DFT results

## Al2C2Ce (space group No. 164)
DFT-r2SCAN results
largest atomic moment: 0.67 μB
size of the spin polarisation at Fermi level: 0.0 %

## Cu2MnTe2 (space group P-4m2)
r2SCAN+rVV10 results
largest atomic moment: 4.18 μB
magnetisation: 0.00 T
lead of parallel spins over the best other order: -118 meV per magnetic atom

## CoFe2NRh (space group No. 123)
DFT-r2SCAN results
largest atomic moment: 2.81 μB
magnetisation: 1.78 T
size of the spin polarisation at Fermi level: 69 %
lead of parallel spins over the best other order: 68 meV per magnetic atom

## CoLiMnSi (space group No. 216)
DFT-PBE results
largest atomic moment: 2.81 μB
magnetisation: 0.78 T
size of the spin polarisation at Fermi level: 100 %
lead of parallel spins over the best other order: 149 meV per magnetic atom

## MnNi4O8 (space group No. 12)
DFT-r2SCAN results
largest atomic moment: 2.69 μB
magnetisation: 0.63 T
size of the spin polarisation at Fermi level: 94 %

## Cu2MgMn3O8 (space group No. 166)
DFT-PBE results
largest atomic moment: 2.46 μB
magnetisation: 0.00 T
lead of parallel spins over the best other order: -1.4 meV per magnetic atom
measured: CuMg0.5Mn1.5O4 (alloy, spinel, Fd-3m): saturation moment per atom = 0.399 μB (4.2 K, treated at 900 C in O2, furnace cooled)

## ClTi2 (space group No. 166)
r2SCAN+rVV10 results
remark: the magnetic order is undecided
largest atomic moment: 0.17 μB
magnetisation: 0.05 T
size of the spin polarisation at Fermi level: 34 %
lead of parallel spins over the best other order: 3 meV per magnetic atom

## BiCe2Sn5 (space group No. 139)
DFT-r2SCAN results
largest atomic moment: 0.98 μB
size of the spin polarisation at Fermi level: 0.0 %

## Br4MnRb2 (space group No. 139)
r2SCAN+U+rVV10 results
largest atomic moment: 4.51 μB
magnetisation: 0.00 T
lead of parallel spins over the best other order: -29 meV per magnetic atom

## MgV2O4 (space group I41/a)
r2SCAN+U results
largest atomic moment: 1.50 μB
magnetisation: 0.00 T
lead of parallel spins over the best other order: -24 meV per magnetic atom
measured: MgV2O4 (tetragonally distorted spinel, I-4m2): ordered moment = 0.47 μB (for V, neutron diffraction)

## EuSiN2 (space group P21/c)
DFT-r2SCAN results
largest atomic moment: 6.74 μB
magnetisation: 1.51 T
lead of parallel spins over the best other order: 9 meV per magnetic atom

## B2EuH2O3 (space group No. 157)
DFT-r2SCAN results
largest atomic moment: 6.78 μB
magnetisation: 1.14 T
lead of parallel spins over the best other order: 2 meV per magnetic atom

## NaFeO2 (space group P3121)
r2SCAN+U results
largest atomic moment: 3.66 μB
magnetisation: 0.00 T
lead of parallel spins over the best other order: -332 meV per magnetic atom
measured: NaFeO2 (R-3m): saturation moment per atom = 1.25 μB (in a saturating field, pulsed-field magnetization to 25 T); NaFeO2 (β, Pna21): ordered moment = 4.2 μB (for Fe, 290 K)

## MnTiV (space group No. 129)
DFT-r2SCAN results
largest atomic moment: 2.34 μB
magnetisation: 0.00 T
size of the spin polarisation at Fermi level: 0.0 %
lead of parallel spins over the best other order: -8.2 meV per magnetic atom

## RuOCl2 (space group Immm)
rev-vdW-DF2 results
largest atomic moment: 0.24 μB
magnetisation: 0.00 T
lead of parallel spins over the best other order: -6 meV per magnetic atom

## AcAl6Ba (space group No. 129)
DFT-r2SCAN results
remark: the magnetic order is undecided
largest atomic moment: 0.18 μB
magnetisation: 0.04 T
size of the spin polarisation at Fermi level: 1 %

## P3V5 (space group No. 193)
DFT-r2SCAN results
remark: the magnetic order is undecided
largest atomic moment: 0.74 μB
magnetisation: 0.01 T
size of the spin polarisation at Fermi level: 1 %
lead of parallel spins over the best other order: -2 meV per magnetic atom

## orthorhombic GeMnNi
r2SCAN+rVV10 results
largest atomic moment: 3.47 μB
magnetisation: 0.98 T
size of the spin polarisation at Fermi level: 15 %
lead of parallel spins over the best other order: 17 meV per magnetic atom

## Cl6MnZr (space group No. 148)
r2SCAN+U results
largest atomic moment: 4.50 μB
magnetisation: 0.00 T
lead of parallel spins over the best other order: -2 meV per magnetic atom

## I6Nb3Se (space group No. 8)
r2SCAN+rVV10 results
largest atomic moment: 0.38 μB
magnetisation: 0.00 T
lead of parallel spins over the best other order: -10.1 meV per magnetic atom

## Ga5MnSc (space group No. 123)
DFT-r2SCAN results
largest atomic moment: 2.89 μB
magnetisation: 0.00 T
size of the spin polarisation at Fermi level: 0.0 %
lead of parallel spins over the best other order: -35.9 meV per magnetic atom

## Cs3Co2O5 (space group C2)
r2SCAN+U results
largest atomic moment: 2.86 μB
magnetisation: 0.00 T
lead of parallel spins over the best other order: -210.2 meV per magnetic atom

## CoCuO6TlW (space group No. 1)
r2SCAN+U results
remark: the magnetic order is undecided
largest atomic moment: 2.57 μB
magnetisation: 0.00 T
lead of parallel spins over the best other order: 0.0 meV per magnetic atom

## F2Mn9O8 (space group No. 5)
r2SCAN+U results
remark: the magnetic order is undecided
largest atomic moment: 4.06 μB
magnetisation: 0.00 T